Simulation summary

r²SCAN run on barium hexahydroxocuprate(II) (space group P2_1/c, monoclinic) finished: bulk-to-shear modulus ratio = 2.05, longitudinal wave speed cL = 4.34 km s⁻¹, sound velocity vT (shear mode) = 2.36 km s⁻¹, average sound speed v_avg = 2.63 km s⁻¹, θ_Debye = 354 K, minimum lattice thermal conductivity = 1.0 W/mK
r²SCAN run on stannite copper cadmium germanium sulfide finished: non-SOC r2SCAN band gap = 0.76 eV; vs experimental value: Cu2CdGeS4 (Pmn21): band gap = 2.04 eV (powder, external quantum efficiency edge)
BEEF-vdW run on Zr-Pt-Ni-Pd compound ZrPtNi3Pd (space group Cm, monoclinic), Cm order with 42% unlike pairs finished: average DOS within approximately ±0.4 eV of the Fermi level = 1.050 states/eV per atom
AM05+U run on hafnium zirconium oxide HfZr2O6 (space group P-31m, trigonal) (remark: doubtful) finished: me* = 1.09 m_e
r²SCAN run on Zn7V3O12(SO4)(OH)3 (space group P63mc) finished: me* = 9.80 m_e
MACE-MPA-0 (machine-learned potential) run on Sn5Si10C (space group P3m1, trigonal) finished: elastic tensor component C44 = 26.15 GPa, isotropic Poisson ratio (VRH) = 0.310, empirical Vickers hardness estimate = 4.171 GPa, polycrystalline longitudinal sound velocity = 5.043 km s⁻¹, transverse acoustic velocity vT in polycrystalline form = 2.644 km s⁻¹, Debye temperature from elastic constants = 308.3 K
r²SCAN+U run on nickel pyrovanadate (space group C2/m, monoclinic) finished: magnetic moment = 0.0 μ_B/atom
PBEsol run on Sr-Au-Cd compound Sr4AuCd3 (space group Pmm2, orthorhombic) (remark: doubtful: it relaxed to a cell whose proportions differ from the given one's by over 8%) finished: average volume per atom = 32 Å³ per atom
r²SCAN run on Sr3BN3 (space group P4/mmm, tetragonal), at 600 K finished: median mean free path Λ of thermal energy carriers = 5.8 nm, thermal-conductivity-weighted median phonon group velocity = 2.7 km s⁻¹, κ-weighted median phonon relaxation time = 2.3 ps
r²SCAN run on CaLa3O4Se3 (space group Amm2, orthorhombic) finished: CIE 1976 lightness = 67, color coordinate a* = -2, b* = 13, C*ab = 14
r²SCAN run on barium copper phosphide BaCu2P2 (space group I4/mmm, tetragonal) finished: Re εr at 633 nm wavelength = 11, ε″(633 nm) = 14
r²SCAN run on CaZnGe (space group P63/mmc), dilute Te solute (remark: it replaces Ge; with a chemical potential of -1.14 eV for the replaced atom) finished: solution energy referenced to the solute's elemental chemical potential = -0.96 eV
r²SCAN run on PdHfF6 (space group R-3) finished: Vzz at the Hf nucleus = -2.82 ×10²¹ V/m², Hf-site field-gradient asymmetry parameter = 0.03, size of the Hf NMR quadrupolar coupling CQ = 230 MHz, frequency of the uppermost Hf NQR line = 49.3 MHz, Vzz at the F nucleus = 8.42 ×10²¹ V/m², F-site field-gradient asymmetry parameter = 0.19
PBEsol+DMFT run on Co-Pt-Cu compound CoPt2Cu2 (space group P-3m1, trigonal), +2.4% uniaxial strain along [0001] finished: largest paramagnetic-state d-shell local moment at long times = 1.798 μ_B, highest instantaneous on-site magnetic moment of the d electrons = 1.949 μ_B
r²SCAN with HSE06 band edges run on hafnium tin oxide HfSnO4 (space group Cmmm, orthorhombic), H_i defect, in the growth that favours it most finished: defect formation energy E^f for a mid-gap Fermi level = 0.19 eV
SevenNet-0 (machine-learned potential) run on Ca-La-Y-Zn compound Ca4La3YZn4 (space group Cm, monoclinic) finished: isotropic shear modulus μ (Hill approximation) = 12.00 GPa, polycrystalline Young's modulus (Hill) = 32.14 GPa, largest normal-mode wavenumber at the simulation cell's Brillouin-zone center = 157.0 cm⁻¹, ΔE_mix vs. I4mm CaLaZn and I4mm CaYZn = 2.393 meV per atom, isotropic Poisson ratio (VRH) = 0.339, polycrystalline longitudinal sound velocity = 3.389 km s⁻¹
Boltzmann equation in PET-MAD, on a structure that the potential relaxed and DFT didn't run on Pb3Ga4Al6GeO20 (space group C2/m, monoclinic), temperature: 300 finished: average κL at room temperature (MLIP, BTE) = 1.69 W/mK, largest eigenvalue of the κl tensor at room temperature (MLIP + BTE) = 1.76 W/mK, lowest directional lattice thermal conductivity at room temperature from the Boltzmann transport equation with a machine-learning interatomic potential = 1.58 W/mK, MLIP-based Boltzmann-transport lattice thermal conductivity anisotropy (highest/lowest direction) at room temperature = 1.11, average isotopically pure lattice thermal conductivity at room temperature (BTE, machine-learning potential) = 1.70 W/mK, mean frequency-normalised phonon linewidth at room temperature from MLIP-based Boltzmann transport = 2.40 %
r²SCAN run on copper manganese indium sulfide CuMnIn4S8 (space group R3m, rhombohedral) (remark: metallic, and in good metals electrons carry most of the heat) finished: bulk-to-shear modulus ratio = 3.19, longitudinal wave speed cL = 4.82 km s⁻¹, sound velocity vT (shear mode) = 2.26 km s⁻¹, average sound speed v_avg = 2.55 km s⁻¹, θ_Debye = 274 K, minimum lattice thermal conductivity = 0.68 W/mK
r²SCAN run on yttrium niobium silicide YNb2Si2 (space group I4/mmm, tetragonal) finished: average volume per atom = 19 Å³ per atom
r²SCAN+rVV10 shifted to the HSE06 gap run on LaSbS2Br2 (space group P2_1/c, monoclinic) finished: direct absorption onset at α = 1 μm⁻¹ = 3.09 eV, calculated E_onset − Eg = 0.10 eV, direct absorption onset at α = 10 μm⁻¹ = 3.51 eV, coefficient of direct absorption for 589 nm light = 0.00 per μm, ideal solar cell efficiency η (thickness L = 0.5 μm, direct absorption) = 3.6 %
HSE06 + SOC run on Sr3Si2As4 (space group C2/c, monoclinic) finished: thermoelectric power of the undoped crystal at 900 K = -470 μV K⁻¹
HSE06 run on chalcopyrite CuBSe2 (space group I-42d, tetragonal), (1 0 1) surface plane, Se-terminated, with B beneath, from the bulk band edges finished: surface ionization potential = 5.7 eV
r²SCAN + SOC run on Yb-Cu-Bi compound YbCuBi (space group P6_3mc, hexagonal), mobile holes (h⁺) (remark: The undoped crystal's own electrons and holes change the coefficient by 10 μV/K or more up to 10²¹ per cm³ at 300 K, up to 10²¹ at 600 K and up to 10²¹ at 900 K, and the second set's often at heavier doping and lower temperature too. Those values, of which some even have their sign reversed, hang on the overlap, and on giving electrons and holes the same relaxation time. r2SCAN can close a real gap. HSE06 gives these bands no gap) finished: thermopower S with 1e+18 carriers/cm³ at room temperature = -55 μV K⁻¹, thermopower S with 1e+19 carriers/cm³ at room temperature = -55 μV K⁻¹, thermopower S with 1e+20 carriers/cm³ at room temperature = -56 μV K⁻¹, thermopower S with 1e+21 carriers/cm³ at room temperature = -67 μV K⁻¹
r²SCAN+rVV10 run on a-Si–B–O–N (27.4 at.% Si, 8.7 at.% B, 56.3 at.% O and 7.7 at.% N) (remark: a learned potential made the glass; the cells have voids) finished: clamped-ion relative permittivity = 2.28, total static dielectric constant = 4.00